Computed values

Q: What does r2SCAN meta-GGA give for ordered Mg$_{0.5}$Cd$_{0.5}$S (space group I4$_{1}$/amd)?
A: The density-of-states mass of conduction electrons is 0.42 m_e, the effective density of states in the conduction band at room temperature is 6.9e+18 cm^-3, the energy offset of the second conduction band from the first is 0.00 eV, the effective mass of a hole (m*$_{h}$) is 0.61 m_e, the m$_{dh}$* is 3.3 m_e and the effective density of states in the valence band at room temperature is 1.5e+20 cm^-3.

Task: estimate the r2SCAN and r2SCAN+rVV10 result for SrSn$_{2}$Se$_{3}$ (space group Immm) (remark: has imaginary modes).
Answer: electronic part of the relative permittivity (ε$_{el}$) 15.4, real part of the refractive index 3.93, birefringence Δn 1.177, reflectance in the transparent region below the gap 0.353, electronic polarizability 33.5 Å³ per formula unit and highest polar longitudinal optical phonon frequency 186 cm-1

Task: estimate the r2SCAN+SOC result for electrons in BiInS3 (space group Pnma).
Answer: thermopower S with 1e+18 carriers/cm³ at room temperature -429 μV/K, thermopower S with 1e+19 carriers/cm³ at room temperature -237 μV/K, thermopower S with 1e+20 carriers/cm³ at room temperature -85 μV/K and thermopower S with 1e+21 carriers/cm³ at room temperature -20 μV/K

Q: What does r2SCAN meta-GGA give for VCo$_{2}$Ir (space group P4/mmm)?
A: The T$_{C}$ is 723 K, the mean-field estimate of the ordering temperature is 905 K, the Curie-Weiss temperature θ$_{CW}$ is -802 K and the total magnon bandwidth W$_{mag}$ is 768 meV.

Q: What does r2SCAN meta-GGA give for V$_{2}$Ga (space group Cmcm)?
A: The main component V$_{zz}$ of the EFG tensor at Ga is -6.90 ×10²¹ V/m², the asymmetry parameter of the electric field gradient at Ga is 0.21, the modulus of the gallium nuclear quadrupole coupling e²Qq/h is 28.5 MHz and the highest nuclear quadrupole resonance frequency of gallium is 14.4 MHz.

Q: What does r2SCAN meta-GGA give for LiLuIn$_{2}$F$_{6}$ (space group Fm-3m)?
A: The E above hull is 144 meV/atom, the cohesive energy is 4.61 eV per atom and the density ρ is 5.78 g/cm³.

Task: estimate the r2SCAN+rVV10 result for C$_{8}$H$_{4}$O$_{8}$Pb$_{2}$ (space group P-1).
Answer: second-order elastic constant C$_{11}$ 66.6 GPa, second-order elastic constant C$_{12}$ 34.3 GPa, second-order elastic constant C$_{13}$ 26.4 GPa, second-order elastic constant C$_{22}$ 85.2 GPa, second-order elastic constant C$_{23}$ 31.9 GPa and second-order elastic constant C$_{33}$ 58.7 GPa

Q: What does r2SCAN+rVV10 give for Rb$_{3}$Ca$_{2}$Br$_{7}$ (space group I4/mmm)?
A: The splitting of the top two valence bands is 0.00 eV.

Q: What does r2SCAN meta-GGA give for HfZrCu3 (space group Cmcm)?
A: The main component V$_{zz}$ of the EFG tensor at Hf is -4.78 ×10²¹ V/m², the asymmetry parameter of the electric field gradient at Hf is 0.70, the modulus of the hafnium nuclear quadrupole coupling e²Qq/h is 389 MHz, the highest nuclear quadrupole resonance frequency of hafnium is 79.1 MHz, the main component V$_{zz}$ of the EFG tensor at Zr is 2.97 ×10²¹ V/m² and the asymmetry parameter of the electric field gradient at Zr is 0.33.

Task: estimate the r2SCAN+rVV10 result for BiGaTe (space group Pm) (at 300 K).
Answer: cubic anharmonic force as a percentage of the harmonic force at classical thermal displacements 18, percentage contribution of four-phonon processes to the scattering of heat-carrying phonons 11 and percentage contribution of tunneling to thermal conductivity 1

Q: What does r2SCAN meta-GGA give for Al$_{3}$Te$_{2}$Se$_{2}$ (space group C2/m)?
A: The ⟨d⟩ from the Al site to its 6 NNs is 2.736 Å.

Q: What does r2SCAN+U give for CuTcF$_{7}$ (space group C2/c)?
A: The E above hull is 3 meV/atom and the density ρ is 3.55 g/cm³.

Q: What does r2SCAN+rVV10 give for the lithiophosphate-type Li$_{3}$PO$_{4}$(010)/Rh(001) interface (remark: this method failed a lab check: a work of adhesion's change between two substrates)?
A: The work of separation is 0.82 J/m^2, the metal–substrate work of adhesion W$_{a}$ (not exceeding 2σ_metal) is 0.82 J/m^2 and the Young contact angle θ$_{Y}$ is 137 deg.

Task: estimate the r2SCAN meta-GGA result for hexagonal Al1 La3 S7 Zn1 (space group P6₃).
Answer: highest linear electro-optical (Pockels) coefficient 0.80 pm/V, largest EO figure of merit n³r 11.2 pm/V and highest n³r normalized by the relative permittivity in the field direction 0.69 pm/V

Task: estimate the r2SCAN+U result for Ni$_{3}$Se$_{4}$O$_{10}$Cl$_{2}$ (space group C2/m) (at 300 K).
Answer: b-axis lattice thermal conductivity of a single 100 nm grain 1.2 W/m-K and phonon thermal conductivity in the c direction inside one 100 nm grain 1.1 W/m-K

Q: What does r2SCAN meta-GGA give for Yb5Ag3 (space group I4/mcm)?
A: The density of states at the Fermi level is 0.97 per eV per atom.

Task: estimate the r2SCAN meta-GGA result for Sr$_{2}$InSn$_{4}$ (space group P2$_{1}$/m).
Answer: main component V$_{zz}$ of the EFG tensor at In -7.97 ×10²¹ V/m², asymmetry parameter of the electric field gradient at In 0.97, modulus of the indium nuclear quadrupole coupling e²Qq/h 149 MHz and highest nuclear quadrupole resonance frequency of indium 22.8 MHz

Task: estimate the PET-OMat-S (machine-learned potential) result for Hf3Ni3Ge2Si (space group P-62m).
Answer: compression modulus 156 GPa

Task: estimate the r2SCAN meta-GGA result for Ca$_{2}$CoAuN (space group P4/mmm).
Answer: n(Co 3d) per atom summed over filled states 7.7, barycentre of the filled part of the Co 3d band referenced to the Fermi energy -2.37 eV, n(Au 5d) per atom summed over filled states 9.9, barycentre of the filled part of the Au 5d band referenced to the Fermi energy -4.86 eV, n(N 2p) per atom summed over filled states 4.5 and barycentre of the filled part of the N 2p band referenced to the Fermi energy -4.47 eV

Task: estimate the r2SCAN meta-GGA result for amorphous Pr0.6Al0.4O1.5 on GaN (remark: a learned potential made the glass).
Answer: insulator density 5.242 g/cm³ and optical dielectric constant of the insulator 3.567

Task: estimate the DFT (PBEsol) result for Ba$_{2}$CoN$_{2}$(010) (space group C2/m) (11.2 Å film).
Answer: electronic density of states near the Fermi level (within about 0.2 eV) 0.576 states/eV per atom, DOS spin polarization near E$_{F}$ -32.26 % and max. atomic spin moment m$_{s}$ 0.937 μ_B

Task: estimate the HSE06 hybrid DFT result for the (010) face of barium monouranate (BaUO$_{4}$) (space group Pbcm) (2 O termination above O, from the bulk band edges).
Answer: surface IP 6.40 eV

Q: What does r2SCAN+rVV10 give for CuSeO3 (space group C2/m)?
A: The net magnetic moment μ is 0.00 μB/atom.
Experimentally, CuSeO3 (Pnma) has a saturation moment per atom of 0.16 μB (powder, SQUID magnetometry in 1 T).

Task: estimate the r2SCAN+rVV10 result for Sr$_{4}$BiSbO (space group Cmcm).
Answer: B/G ratio 1.47, speed of sound (longitudinal) 3.95 km/s, shear wave velocity 2.36 km/s, average elastic wave velocity v$_{m}$ 2.61 km/s, Debye temperature (Θ$_{D}$) 249 K and κ$_{ph}$,min 0.49 W/m-K

Q: What does HSE06 hybrid DFT give for C on O's site in amorphous SrTiO3 (mean over sites) (remark: this method failed its lab check; a learned potential made the glass)?
A: The (+2/+1) CTL above the VBM is 2.97 eV, the (+2/+1) CTL below the CBM is 1.83 eV, the (+1/0) CTL above the VBM is 3.30 eV, the donor ionization energy (+1/0) is 1.51 eV, the acceptor ionization energy (0/-1) is 3.66 eV and the (0/-1) CTL below the CBM is 1.15 eV.

Task: estimate the r2SCAN meta-GGA result for Ba2PdIr3O12 (space group R-3m).
Answer: ρλ along the worst axis 70.0 ×10⁻¹⁶ Ω m² and transport spin polarization P$_{t}$ 8 %

Q: What does r2SCAN meta-GGA give for Ir$_{3}$Si$_{2}$ (space group P-3m1)?
A: The ρλ along the worst axis is 15.8 ×10⁻¹⁶ Ω m².

Task: estimate the r2SCAN+rVV10 with HSE06 band edges result for the Pd$_{2}$B(010)/Ba$_{5}$Sb$_{4}$(201) interface, lattice match 3 (remark: this method failed a lab check: a barrier's change between two metals on one substrate).
Answer: n-type Schottky barrier height 0.391 eV and p-type Schottky barrier height 0.323 eV

Task: estimate the r2SCAN meta-GGA result for Cu$_{2}$GaF$_{6}$(001) (space group Pnnm) (Cu termination above 2 F).
Answer: Δz of surface Cu (positive away from the slab center) -1.20 Å

Task: estimate the r2SCAN with HSE06 band edges result for interstitial H in Li2W2O7 (space group P-1).
Answer: (+1/0) CTL above the VBM 3.75 eV, donor ionization energy (+1/0) 1.37 eV, acceptor ionization energy (0/-1) 4.70 eV and (0/-1) CTL below the CBM 0.41 eV

Q: What does r2SCAN meta-GGA give for TaRhZn (space group P6$_{3}$/mmc)?
A: The ρλ along the worst axis is 10.5 ×10⁻¹⁶ Ω m².

Task: estimate the r2SCAN meta-GGA result for Pd$_{2}$PtC$_{2}$ (space group C2) (on the lattice of Pd2PtB2).
Answer: electronic density of states near the Fermi level (within about 0.2 eV) 0.390 states/eV per atom